{"formula": "MgCd2Se3", "sg": "Cmc2_1, no. 36", "case": "biaxial ε_∥ = +2%, (001) plane", "xc": "r2SCAN meta-GGA", "volume [Å³/atom]": 28.6}
{"formula": "Y3Pt2Ga", "sg": "P4/mmm", "xc": "DFT (PBEsol)", "volume [Å³/atom]": 21.1}
{"formula": "Ti4N5", "sg": "I4/m", "xc": "r2SCAN meta-GGA", "volume [Å³/atom]": 10.2}
{"formula": "La2PdCuGe2", "sg": "P-6m2, no. 187", "case": "uniaxial strain ∥ [1-100]: +1.6%", "xc": "SevenNet-0 (machine-learned potential)", "volume [Å³/atom]": 22.7}
{"formula": "PbFCl-type yttrium sulfofluoride", "xc": "HSE06 hybrid DFT", "volume [Å³/atom]": 16.1, "expt.": "YSF (P63/mmc): volume = 19.88 Å³/atom (diffraction)"}
{"formula": "PrLuSe3", "sg": "Cmcm, no. 63", "xc": "B3LYP", "volume [Å³/atom]": 27.6, "expt.": "volume = 25.67 Å³/atom (193 K, diffraction)"}
{"formula": "Na2YBiO4", "sg": "P2/m, no. 10", "xc": "SevenNet-l3i5 (machine-learned potential)", "volume [Å³/atom]": 14.9}
{"formula": "Cs2Li2NpS4", "sg": "C2/m, no. 12", "xc": "r2SCAN+rVV10", "volume [Å³/atom]": 25.8}
{"formula": "V3Cr2Al", "sg": "P4/mmm", "xc": "r2SCAN meta-GGA", "volume [Å³/atom]": 12.9}
{"formula": "Ba4CaTiNb2O12", "sg": "R-3m", "xc": "r2SCAN meta-GGA", "volume [Å³/atom]": 14.2}
{"formula": "Na2La4Ta2S11O", "sg": "P1, no. 1", "case": "under an applied pressure of 6 GPa", "xc": "PET-OMat-S (machine-learned potential)", "volume [Å³/atom]": 20.8}
{"formula": "Ru2CuSn", "sg": "Pm, no. 6", "xc": "r2SCAN meta-GGA", "volume [Å³/atom]": 14.7}